Computed values

According to DFT (r2SCAN), Ti2Rh5Ir (space group Amm2) has a formation enthalpy of -0.67 eV per atom.
According to DFT (r2SCAN), CaGe<sub>2</sub>MgO<sub>6</sub> (space group C2/c) has a mean vibrational wavenumber of the Ca sublattice of 212 cm-1, a mean vibrational wavenumber of the Mg sublattice of 323 cm-1, a mean vibrational wavenumber of the Ge sublattice of 300 cm-1 and a mean vibrational wavenumber of the O sublattice of 471 cm-1.
At the DFT (PBEsol) level, LaNi<sub>4</sub>Si (space group Cmmm) shows a crystal density of 8.03 g/cm³ and a DOS at E<sub>F</sub> of 0.69 per eV per atom.
According to DFT (r2SCAN), NiPd<sub>2</sub> (space group C2/m) has a K<sub>0</sub> of 174 GPa.
According to DFT (r2SCAN), hydrogen in an interstitial position (H<sub>i</sub>) in zinc blende ZnS (space group F-43m) has a metastable (+/0) charge transition level above the VBM of 2.16 eV and a metastable acceptor ionization energy (0/-) of 1.24 eV.
According to r2SCAN with HSE06 band edges, a silicon-on-germanium antisite defect (Si<sub>Ge</sub>) in AgGeP<sub>3</sub>Si (space group Cm) (at the allowed chemical potentials that minimize its formation energy) (remark: Its formation energy is below zero at every Fermi level, so either the crystal takes up this defect in bulk, or a competing phase that would limit it isn't listed) has a defect formation enthalpy with the Fermi energy at midgap of -0.13 eV.
According to DFT (r2SCAN), Mg<sub>2</sub>SrZn<sub>9</sub> (space group R-3m) has a volume-specific absorption cross-section σ<sub>abs</sub>/V of a small sphere in H₂O (400–700 nm) of 8.7 μm²/μm³ and a volume-specific absorption cross-section σ<sub>abs</sub>/V of a small sphere in H₂O (700–1350 nm) of 3.1 μm²/μm³.
At the r2SCAN with HSE06 band edges level, a barium-site vacancy (V<sub>Ba</sub>) in cubic barium metastannate shows a number of unpaired electrons (q = -1) of 1 and a number of unpaired electrons (q = -2) of 0.00.
At the hybrid DFT (HSE06) level, monoclinic CaO<sub>6</sub>Sr<sub>2</sub>W shows a V/N of 13.8 Å³ per atom. Experiment gives it a volume of 13.84 Å³/atom (293 K, diffraction).
At the r2SCAN + spin-orbit coupling level, Rb2CaGeI6 (space group Fm-3m) shows a valence-band spin splitting of 0.00 meV, a linear-in-k valence-band spin-splitting parameter of 0.00 eV Å, a spin-orbit-induced spin splitting in the conduction band of 0.00 meV and a CB spin-splitting coefficient α of 0.00 eV Å.
At the hybrid DFT (HSE06) level, palladium in an interstitial position (Pd<sub>i</sub>) in t-zirconium(IV) oxide (remark: further charges may be stable) shows a (4+/2+) charge transition level above the VBM of 1.98 eV, a (4+/2+) charge transition level below the CBM of 3.73 eV, a (2+/+) charge transition level above the VBM of 2.96 eV, a (2+/+) charge transition level below the CBM of 2.76 eV, a (+/0) charge transition level above the VBM of 3.27 eV and a donor ionization energy (+/0) of 2.45 eV.
At the r2SCAN + spin-orbit coupling level, holes in the valence band of As<sub>2</sub>CaIn<sub>2</sub> (space group R-3m) (remark: The undoped crystal's own electrons and holes change the coefficient by 10 μV/K or more up to 10¹⁸ per cm³ at 600 K and up to 10¹⁹ at 900 K, and the second set's often at heavier doping and lower temperature too. Those values hang on the gap, and on giving electrons and holes the same relaxation time. r2SCAN usually makes a gap too narrow. HSE06 gives these bands a gap of 0.44 eV) shows a Seebeck coefficient (1e+18 cm⁻³ doping, 600 K) of 312 μV K⁻¹, a Seebeck coefficient (1e+19 cm⁻³ doping, 600 K) of 217 μV K⁻¹ and a Seebeck coefficient (1e+20 cm⁻³ doping, 600 K) of 78 μV K⁻¹.
According to HSE06+BSE, IO<sub>6</sub>PtRb (space group P312) (at the lattice parameters of KPtO<sub>6</sub>I) has an excitation energy of the lowest-lying bright excitonic state of 2.950 eV.
According to revTPSS, Ni3C2 (space group P4/mbm) (at 6 GPa) has a density of states N(E) averaged over approximately E<sub>F</sub> ± 0.2 eV of 0.716 states/eV per atom.
According to r2SCAN+rVV10, K<sub>2</sub>P<sub>2</sub>Pt (space group Cmcm) has a splitting of the top two valence bands of 1.09 eV.
At the DFT (r2SCAN) level, BrCu<sub>6</sub>O<sub>8</sub>Y (space group Fm-3m) shows a main component V<sub>zz</sub> of the EFG tensor at Y of 0.95 ×10²¹ V/m², an Y quadrupolar asymmetry parameter η<sub>Q</sub> of 0.87, a main component V<sub>zz</sub> of the EFG tensor at Cu of -6.97 ×10²¹ V/m², a Cu quadrupolar asymmetry parameter η<sub>Q</sub> of 0.15, an absolute value of the nuclear quadrupole coupling constant of copper of 37.1 MHz and a frequency of the uppermost Cu NQR line of 18.6 MHz.
At the DFT (r2SCAN) level, Al<sub>2</sub>CFe<sub>2</sub>Y (space group P4/mmm) shows a resistivity–mean free path product along the worst axis of 22.7 ×10⁻¹⁶ Ω m².
At the perturbation theory (r2SCAN) level, Ge3P4 (space group I-42m) (temperature: 600, bands: hse06, carriers: electrons, doping: 19) shows an ε<sub>∞</sub> (AMSET input) of 13.3.
At the r2SCAN shifted to the HSE06 gap level, BeS (beryllium monosulfide) (space group P6<sub>3</sub>mc) shows a direct absorption edge (α = 1 μm⁻¹) of 6.11 eV, a calculated excess of the optical onset over the energy gap of 1.96 eV, a direct absorption edge (α = 10 μm⁻¹) of 6.74 eV, a direct contribution to the absorption coefficient at 589 nm of 0.00 per μm and an ideal solar cell efficiency for a 0.5 μm thick absorber with direct absorption only of 0.0 %.
According to DFT (r2SCAN), Cu<sub>2</sub>GeMnS<sub>4</sub> (space group I-42m) has an energy above hull (E<sub>hull</sub>) of 0.0 meV atom⁻¹, an E<sub>coh</sub> of 3.94 eV per atom and a crystal density of 4.19 g/cm³. Experimentally, Cu2GeMnS4 (orthorhombic, Pmn21) has a density of 4.0999 g/cm³ (X-ray density).
At the DFT (r2SCAN) level, a neutral Si vacancy in HfCuSi2 (space group P4/nmm) (site 2c at 0.25 0.25 0.83, Si-rich) shows a formation energy before relaxation of 2.15 eV and a total magnetic moment change ΔM of 0.0 Bohr magnetons.
At the hybrid DFT (HSE06) level, Ga<sub>2</sub>S<sub>2</sub>Se (space group I4<sub>1</sub>md) shows a calculated smallest direct gap of 3.51 eV and a calculated band-gap energy (incl. SOC) of 3.44 eV.
At the r2SCAN+U level, F<sub>5</sub>Ni<sub>3</sub>O (space group Pm) shows a formation enthalpy of -1.99 eV per atom.
At the DFT (r2SCAN) level, SrAlB3O7 (space group Cmme) shows a single-crystal elastic constant C11 of 359 GPa, a single-crystal elastic constant C12 of 119 GPa, a single-crystal elastic constant C13 of 77.8 GPa, a single-crystal elastic constant C22 of 465 GPa, a single-crystal elastic constant C23 of 87.6 GPa and a single-crystal elastic constant C33 of 402 GPa.
At the DFT (r2SCAN) level, Ga<sub>2</sub>NiRh<sub>4</sub>Sc (space group P4/mmm) shows a d ln M/d ln V of 0.86 and a B of 199 GPa.
At the r2SCAN+rVV10 level, Lu<sub>6</sub>MoSb<sub>2</sub> (space group P-62m) shows a shear modulus of 43.9 GPa, an elastic modulus of 110 GPa, a Poisson's ratio of 0.25, a crystal density of 10.1 g/cm³, a B of 71.5 GPa and a universal anisotropy index (5G_V/G<sub>R</sub> + K<sub>V</sub>/K<sub>R</sub> − 6) of 0.35.
At the perturbation theory (r2SCAN) level, AlCNSi (space group Pmn2<sub>1</sub>) (temperature: 600, bands: hse06, carriers: holes, doping: 19) shows an ε<sub>∞</sub> (AMSET input) of 5.4.
According to DFT (r2SCAN), In<sub>4</sub>LaSr (space group F-43m) has a 5p-projected electron count per In site in the occupied bands of 2.2 and an occupied In 5p band center relative to the Fermi level of -2.71 eV.
According to r2SCAN+rVV10, glassy NbSiZrO<sub>x</sub> (Nb:Si:Zr = 61:26:13) (remark: a learned potential made the glass; the cells have voids) has a mean Born effective charge of niobium of 5.75 e, a mean Born effective charge of oxygen of -2.26 e, a mean Born effective charge of silicon of 4.00 e and a mean Born effective charge of zirconium of 5.30 e.
According to DFT (PBEsol), Hf2FeIr2CoGa2 (space group P-4m2) has a C13 of 182.1 GPa, a C33 of 274.7 GPa, a C44 of 102.2 GPa, a largest local magnetic moment (spin contribution) of 0.961 Bohr magnetons and a ν (Hill average) of 0.342.
According to r2SCAN+rVV10, MnSnTe<sub>4</sub> (space group P2/m) has a net magnetic moment of the monolayer of 2.86 μB per formula unit, a monolayer thickness between outermost atomic centers of 3.39 angstrom, an interlayer distance in the bulk crystal of 6.29 angstrom and a shortest interlayer contact distance d<sub>min</sub> of 3.63 angstrom.
At the r2SCAN+D3(BJ) level, a copper dopant on a palladium site (Cu<sub>Pd</sub>) (next to 4 Ag and 8 Pd) in AgPd<sub>4</sub> (space group C2/m) (1-in-28 replacement) shows a density of states N(E) averaged over approximately E<sub>F</sub> ± 0.4 eV of 1.305 states/eV per atom.